In experiments on CuFeO2 (delafossite, rhombohedral, R-3m), the saturation moment per atom is 1.25 μB (powder, in a saturating field, 8 K, pulsed-field magnetization). r2SCAN+U predicts that hexagonal cuprous ferrite has a magnetic moment of 0.0 μB/atom.

r2SCAN+U+rVV10 gives CsCuInCl6 (space group C2) a magnetic moment of 0.1 μB/atom.

r2SCAN+U gives Zn2CoWO6 (space group R3) a magnetic moment of 0.0 μB/atom.

DFT-r2SCAN predicts that ZnScCrS4 (space group Imma) has a magnetic moment of 0.0 μB/atom.

DFT-r2SCAN predicts that TlMnPaO6 (space group P312) has a magnetic moment of 0.0 μB/atom.

DFT-r2SCAN predicts that Y3TeO7 (space group Cmcm) has a magnetic moment of 0.0 μB/atom.

rMS-RPBEl predicts that Ti2FeCo (space group P4/mmm) has a magnetic moment of 0.2 μB/atom.

DFT-r2SCAN predicts that Fe2Rh (space group Cmcm) has a magnetic moment of 2.3 μB/atom.

r2SCAN+U gives CaFeO2 (space group P-421m) a magnetic moment of 0.0 μB/atom.

r2SCAN+rVV10 predicts that Tl3Ce2VSe6 (space group C2/m) has a magnetic moment of 0.2 μB/atom.

TASK predicts that Cu3CdZn2O6 (space group P3m1) has a magnetic moment of 0.2 μB/atom.

r2SCAN+U predicts that SrAgCu2F8 (space group I-4) has a magnetic moment of 0.1 μB/atom.

DFT-r2SCAN predicts that LiMnHfSe4 (space group Imma) has a magnetic moment of 0.0 μB/atom.

r2SCAN+rVV10 gives YAgTe2 (space group P-421m) a magnetic moment of 0.0 μB/atom.

rev-vdW-DF2 predicts that BiSBr (space group P-3m1) has a magnetic moment of 0.0 μB/atom.

DFT-r2SCAN gives YCo6Zn6 (space group Immm) a magnetic moment of 0.7 μB/atom.

DFT-r2SCAN predicts that La9BiP6S2 (space group R-3) has a magnetic moment of 0.0 μB/atom.

DFT-r2SCAN predicts that CrRu (space group P63/mmc) has a magnetic moment of 0.0 μB/atom.

r2SCAN+rVV10 gives La4Bi3Te (space group I4/mmm) a magnetic moment of 0.0 μB/atom.

DFT-r2SCAN gives Ca2In5Bi (space group Pbam) a magnetic moment of 0.0 μB/atom.

DFT-r2SCAN predicts that Ca2AgN (space group Cmcm) has a magnetic moment of 0.0 μB/atom.

r2SCAN+rVV10 predicts that Cs2CdCrS4 (space group Fddd) has a magnetic moment of 0.0 μB/atom.

DFT-r2SCAN gives TaCoAu (space group Cmcm) a magnetic moment of 0.0 μB/atom.

DFT-r2SCAN predicts that CaPd2Sn (space group Fm-3m) has a magnetic moment of 0.0 μB/atom.